Simulation summary

rhombohedral Y₄SrBa₂O₉ (R32, no. 155) | HSE06 hybrid DFT | calculated bandgap energy: 5.29 eV
Li2O (Fm-3m), at 4 GPa | GW (G0W0@PBE) | calculated bandgap energy: 7.53 eV; vs experiment: Li2O (Fm-3m) at ambient pressure: band gap = 8.0 eV
trigonal SnLi₂Se₃ (P-31m, no. 162) | evGW0 | calculated bandgap energy: 1.48 eV
Rb2HgPdCl6 (I4/m) | HSE06 hybrid DFT | calculated bandgap energy: 2.30 eV